First-principles data

Formula	Symmetry	Case	Functional	Remark	Result	measured
CoNi3	Imm2	-	PET-OMat-S (machine-learned potential)	-	formation energy per atom 0.02 eV/atom	-
C22H13F	P2_1	-	r2SCAN+rVV10	-	formation energy per atom -0.03 eV/atom	-
TiPd4Au4	I4/mmm	-	DFT (r2SCAN)	-	G 51.7 GPa; E-modulus 141 GPa; Poisson's ratio σ 0.36; density 14.5 g/cc; bulk modulus 169 GPa; universal anisotropy factor A_U 0.76	-
SrNi2P2(1 0 1) slab	I4/mmm	terminated by P over Ni	DFT (r2SCAN)	-	average surface stress (f_xx + f_yy)/2 (positive in tension) 1.3 N/m	-
pyrochlore erbium dititanate	-	-	DFT (r2SCAN)	-	bulk modulus 211 GPa	bulk modulus 220 GPa (cubic pyrochlore, powder, high-pressure XRD equation of state)
V3Rh3Pt2	Immm	-	DFT (r2SCAN)	-	N(E_F) with SOC 0.65 per eV per atom; E_coh (SOC) 5.46 eV/atom	-
Sr2ScRuO6	Fm-3m	-	DFT (r2SCAN)	not the ground state	volume per atom 12.8 Å^3/atom	-
SnAt2	-	2D sheet, bilayer, one layer rotated by 180°, At directly above Sn	rVV10	-	bilayer E_bind per unit area 0.289 J/m²	-
C10H22O4SeSn2	P-1	-	r2SCAN+rVV10	-	average electron effective mass 38.00 m₀	-
Ge2SiAs3	C2/m	300 K	r2SCAN+rVV10	-	lattice thermal conductivity κ_L in the a direction 5.7 W/m-K; b-axis lattice thermal conductivity 35 W/m-K; κ_L along c 7.6 W/m-K	-
HfNbP	Pnma	-	DFT (r2SCAN)	-	C11 328 GPa; C12 152 GPa; C13 83.1 GPa; C22 294 GPa; C23 122 GPa; C33 342 GPa	-
Sc5Ru4Cd	P4/mmm	-	DFT (r2SCAN)	-	Im ε_inter at ħω = 3 eV 13; Im ε_inter at ħω = 5 eV 12	-
CdZn2STe2	I-4m2	-1.5% uniaxial strain along [001]	Stillinger-Weber (force field)	-	lowest optical phonon frequency at Γ (imaginary shown as negative) 71.55 cm⁻¹	-
Tb2ReC2	Pnma	-	DFT (r2SCAN)	metallic, and in good metals electrons carry most of the heat	electronic thermal conductivity from the Wiedemann–Franz law at 300 K 13 W/m-K; B/G ratio 1.69; longitudinal sound velocity v_L 4.71 km/s; transverse speed of sound 2.71 km/s; v_m 3.01 km/s; Debye temperature 350 K; minimum phonon thermal conductivity 0.86 W/m-K	-
delafossite CuAlO2	R-3m	-	r2SCAN+U	-	magnetization M 0.00 μB per atom	-
K2AgRhF6	Fm-3m	-	DFT (r2SCAN)	-	3p orbital population per K atom (occupied states) 6.0; normalized first moment of the occupied K 3p projected density of states about the VBM -12.74 eV; 4d orbital population per Ag atom (occupied states) 9.9; normalized first moment of the occupied Ag 4d projected density of states about the VBM -1.30 eV; 4d orbital population per Rh atom (occupied states) 7.1; normalized first moment of the occupied Rh 4d projected density of states about the VBM -1.66 eV	-